Calculated properties

HSE06 gives GaI (Pnma) a calculated minimum vertical gap between the valence and conduction bands of 2.05 eV.
PBE+D3 gives a (0001)-oriented hexagonal La₂O₃ surface (t_film = 6.0 Å) a calculated lowest direct band-gap energy E_dir of 4.108 eV. In experiments on La2O3 (C-form, Ia-3), the optical gap is 5.6 eV (film, onset of strong absorption, UV absorption edge).
r2SCAN+rVV10 predicts that V2Mo2O11 (P-1) has a modulus of rigidity of 48 GPa and a Young's modulus E of 125 GPa.
r2SCAN predicts that a sheet of SnCuO2 (P4mm) (3 layers) (remark: doubtful: it includes the strain energy of another functional's geometry) has a cleaving energy of 0.0 J/m².
PBEsol predicts that TiTaZrAl5 (P4/mmm) has a lowest zone-center optical phonon frequency (negative if imaginary) of 137.3 cm^-1.
PBEsol predicts that wurtzite ZnSe has a ΔE relative to the ZB phase of 4.08 meV per atom.
rVV10 predicts that ZrSnSe₄ (P-3m1) (in the unit cell of ZrSnS₄) has a lowest zone-center optical phonon frequency (negative if imaginary) of 36.58 cm^-1.
r2SCAN+U+rVV10 gives BaFeBO4 (P63) a magnetic moment of 0.0 μB/atom.
r2SCAN gives Ti2Mo (I4/mmm) (remark: the magnetic order is undecided) a magnetic moment of 0.3 μB/atom.
PET-MAD-S 1.6 (machine-learned potential) gives KZnSb (P-6m2) (+4.5% biaxial strain in (0001), no Poisson relaxation) a strain energy of 37.62 meV per atom and an average in-plane stress (tensile positive) of 3.821 GPa.
r2SCAN with the coupling to phonons predicts that TiCuP (Pnma) has a Sommerfeld constant γ from r2SCAN of 1.60 mJ/(mol K²).
r2SCAN predicts that Ag (Fm-3m) has a ΘD (elastic) of 219.2 K. Measurements on it find a Debye temperature of 225 K (compiled low-temperature limit).
r2SCAN gives PbSO₄ (Cmcm) a ΔHf of -1.6 eV per atom. In the lab, PbSO4 (BaSO4 type, Pnma) shows a formation enthalpy of -219.9 kcal/mol, or -1.589 eV/atom (298 K).
PBE+D3(BJ) gives a 2D form of NbWN₂I₂ (Cm) (thickness of 2 layers) a cleaving energy of 0.7 J/m².
PBE gives RuV₃O₈ (Cmmm) ([001] axis strained by -1.5%, remaining dimensions unchanged) (remark: doubtful) a calculated electronic band gap of 0.0 eV.
PBEsol gives SiO2: α-quartz with 2 C and 1 N added, and 2 O removed, in charge state +1, structure cce59e an energy change from the start of -6.37 eV.
LDA predicts that AlIn3Sb4 (P-43m) has an atomic volume of 32 Å³/atom.
HSE06 predicts that TlAtF₆ (Cmme) has a calculated minimum vertical gap between the valence and conduction bands of 4.43 eV.
LDA gives fcc Pt ((001) plane strained biaxially by +2.4%) a ρ0λ within the basal plane of 3.547 10⁻¹⁶ Ω m², a product of resistivity and electron mean free path along the c direction of 3.420 10⁻¹⁶ Ω m², a strain energy of 12.56 meV per atom and an average in-plane stress (tensile positive) of 5.071 GPa.
PBE predicts that Cs₃LiF₄ (Pm-3m) (remark: doubtful) has a direction-averaged hole mass mh (harmonic mean) of 1.817 m0.
PBEsol+DMFT at 600 K, paramagnetic predicts that CoS (F-43m) (double counting: following, kelvin: 600) has an energy gap from paramagnetic DMFT of 1.7 eV, a maximum persistent local moment μ_loc (one Cartesian component, paramagnetic DMFT) of 2.7 Bohr magnetons and a maximum DMFT instantaneous local moment √⟨m_z²⟩ of 2.76 Bohr magnetons.
HSE06 predicts that Na₂TiMoO₆ (P-1) has a calculated minimum vertical gap between the valence and conduction bands of 4.51 eV and a density of 3.83 g/cm³.
r2SCAN gives Ti₃Co₄Ge₂Si (P3m1) an energy relative to the most stable decomposition products of 55 meV per atom.
r2SCAN+U gives LiCo2F6 (P312) a highest magnetic moment on any atom of 3.13 Bohr magnetons, a μ_0M_s of 0.12 T and an energy by which FM order is favored over the best competing order of -53 meV per magnetic atom.